DFT results

Al3AgNiCo [No. 139] (ordering with I4/mmm symmetry, 100% of pairs unlike) was studied in HSE06, where its theoretical band gap equals 0.00 eV. SrBa2I6 [No. 189] (uniaxial strain ∥ [11-20]: +1.6%, transverse dimensions constant) was studied in DD-RSH-CAM, where its theoretical band gap equals 4.48 eV. CaCo3SiGe3O12 [R-3] was studied in PBE0, where its theoretical band gap equals 4.61 eV. Rh8IrRuV2 [No. 12] (applied [100]–[010] shear of +3.6%) was studied in HSE06, where its theoretical band gap equals 0.00 eV. Within HSE06, Ti3MoCo2Ge3 [Amm2] is found to have a theoretical band gap of 0.00 eV. Within HSE06, a (100) slab of ordered Hg0.5Zn0.5S [No. 31] (slab thickness = 9.8 Å) is found to have a theoretical band gap of 2.21 eV. ZnMnPbF6 [No. 149] (lattice fixed to that of BaMnZnF6) was studied in HSE06, where its theoretical band gap equals 4.46 eV. Within HISS, Ga2Sc [No. 11] is found to have a theoretical band gap of 0.00 eV. Bi3AsTe3S3 [No. 160] was studied in HSE06, where its theoretical band gap equals 0.40 eV. Ag2HgSnTeSe3 [Cm] was studied in HSE06, where its theoretical band gap equals 0.26 eV. TaHfTeSSe2 [No. 6] (superlattice, 1/1 stacking) was studied in LDA, where its theoretical band gap equals 0.00 eV. RuNaF6 [No. 148] ((0001) in-plane biaxial strain of +0.5%) was studied in r2SCANh, where its theoretical band gap equals 3.25 eV. Within HSE06, a random alloy of In0.5Gd1.5O3 [Ia-3] is found to have a theoretical band gap of 4.35 eV. Within HSE06, GaCu3Zr2 [No. 166] is found to have a theoretical band gap of 0.00 eV. Within PBEsol, AlGaIn2Sb4 [No. 156] is found to have a theoretical band gap of 0.00 eV. Within HSE06, TiNa2Sb2S6 [No. 12] is found to have a theoretical band gap of 1.04 eV. Zn2CdTe3 [No. 44] was studied in DD-RSH-CAM with spin-orbit coupling, where its theoretical band gap equals 2.13 eV. ordered In0.75Al0.25P [No. 121] was studied in HSE06, where its theoretical band gap equals 2.05 eV. When In0.75Al0.25P (alloy, P63mc) is measured, the band gap is 2.05 eV (nanostructure, 300 K, cathodoluminescence). Within HSE06, NpI3Br [Cmcm] is found to have a theoretical band gap of 1.86 eV. MoSn2RbF8 [No. 2] was studied in HSE06, where its theoretical band gap equals 3.72 eV. C24H22O4 [P-1] was studied in HSE06, where its theoretical band gap equals 4.02 eV. ordered Mg0.5Zn0.5Se [No. 31] was studied in LC-ωPBE, where its theoretical band gap equals 7.65 eV. CTe2 [Pbcn] was studied in DD-r2SCANH+SOC, where its theoretical band gap equals 1.90 eV. A (100)-oriented slab of AlGaBaTe4 (roughly 8 angstroms thick, using the ordered phase's crystallographic axes, outermost tellurium atoms replaced by sulfur) was studied in PBEsol+D3, where its theoretical band gap equals 2.27 eV. Within HSE06, a chemically disordered alloy of Mg0.625V0.375S [No. 225] is found to have a theoretical band gap of 2.88 eV. Within HSE06+D3, SiH8 [I-4m2] (at 0.5 GPa) is found to have a theoretical band gap of 8.46 eV. Within r2SCAN, TiInN2 [No. 164] is found to have a theoretical band gap of 0.42 eV. Within HSE06, Li2SnS3 [C2/c] is found to have a theoretical band gap of 2.32 eV. As measured, it has a band gap of 2.38 eV. Within HSEsol, GaW2C [No. 8] is found to have a theoretical band gap of 0.00 eV. Within HSE06, SnCdMg2Se4 [No. 69] is found to have a theoretical band gap of 0.00 eV. Within PBEsol+D3, GaAl7P3As4Sb [No. 6] is found to have a theoretical band gap of 0.70 eV. Within HSE06, Tl2Ac2US6 [C2/m] is found to have a theoretical band gap of 2.62 eV.